Calculated properties

## BeZn2PbTe4 in P-42m
r2SCAN+SOC results
volume per atom: 31 Å³/atom

## MgCaBaSbAs in Cmc2₁
HSE06 results
calculated smallest direct band-gap energy Eg,dir: 1.42 eV
calculated band gap with SOC: 1.02 eV
calculated direct band gap with SOC: 1.33 eV

## rock-salt GaN in Fm-3m
r2SCAN results
ν (Hill average): 0.227
polycrystalline longitudinal elastic wave velocity vl: 7.883 km s⁻¹
polycrystalline transverse sound velocity: 4.684 km s⁻¹
Debye temperature derived from elastic moduli: 732.4 K
expt.: GaN (P63mc): Poisson's ratio = 0.23 (biaxial strain, survey of literature data, x-ray lattice strain), transverse speed of sound = 4.444 km/s (single crystal, average of measured single-crystal elastic constants); GaN (wurtzite, P63mc): longitudinal speed of sound = 8 km/s, Debye temperature = 600 K

## CaLaFeO4 in C2221
r2SCAN+U results
Bader partial charge averaged over Ca sites: 1.59 e
Bader partial charge averaged over La sites: 2.11 e
Bader partial charge averaged over Fe sites: 1.87 e
Bader partial charge averaged over O sites: -1.39 e